Simulation summary

| crystal | symmetry | case | theory | remark | result | lab value |
|---|---|---|---|---|---|---|
| AgCu2Al4 | I4mm | Cu-site Zn (next to 8 Al and 4 Cu), 1/10 substitution | r²SCAN | - | energy of substitution 0.41 eV | - |
| MgNa2SiSe4 | I-42m | - | PET-OMat-S (machine-learned potential) | - | ΔEf -0.89 eV atom⁻¹ | - |
| C6H8N2O2S2 | P21/c | - | r2SCAN+rVV10 | - | V/N 9.9 Å3/atom | volume 10.59 Å³/atom (298 K, diffraction) |
| AgBiW2O8 | C2/m | - | r²SCAN | - | energy above hull (E_hull) 0.0 meV/atom; energy of cohesion 5.54 eV atom⁻¹; theoretical density 8.39 g/cm^3; SOC-corrected formation energy -1.827 eV atom⁻¹ | - |
| MgHfIrAl | F-43m | - | PBEsol | - | low-frequency dielectric constant 35.2 | - |
| FeCo2Zn | Fm-3m | double counting: fixed, bands: r2scan, kelvin: 600 | r2SCAN+DMFT at 600 K with a fixed double counting | - | magnetic-ion PDOS normalized to the total DOS at the poorer DMFT gap edge (0 when the gap is absent or determined by a wide band) 0.00 %; DMFT average long-lived local moment per Fe atom 2.46 Bohr magnetons | - |
| KCuHg2Cl8 | P-1 | - | r2SCAN+rVV10 | - | ΔEf -0.98 eV atom⁻¹ | - |
| CaHOF | R3m | +0.8% (0001) biaxial strain | vdW-DF3-opt2 | - | energy relative to the unstrained structure 0.606 meV/atom; average in-plane stress (σxx + σyy)/2 (tensile > 0) 0.998 GPa | - |
| Sc6CSb2 | Fm-3m | - | r²SCAN | - | ε2 at 3 eV excluding the intraband (Drude) term 11; ε2 at 5 eV excluding the intraband (Drude) term 10 | - |
| Ba7Sr5 | C2/m | - | r²SCAN | - | minimum Ba–Ba interatomic distance 4.25 angstrom; minimum Ba–Sr interatomic distance 4.25 angstrom; minimum Sr–Sr interatomic distance 4.25 angstrom | - |
| Ca2Mg4Zn | R-3m | (0001) surface, 22.2 Å film | HSEsol | - | computed E_gap 0.00 eV | - |
| Mg2OsH6 | Fm-3m | valence-band holes | r2SCAN + SOC | The holes are so heavy that they may hop rather than move in bands, which the calculation assumes | Seebeck coefficient at 600 K and a carrier concentration of 1e+18 cm⁻³ 862 μV K⁻¹; Seebeck coefficient at 600 K and a carrier concentration of 1e+19 cm⁻³ 664 μV K⁻¹; Seebeck coefficient at 600 K and a carrier concentration of 1e+20 cm⁻³ 465 μV K⁻¹; Seebeck coefficient at 600 K and a carrier concentration of 1e+21 cm⁻³ 268 μV K⁻¹ | - |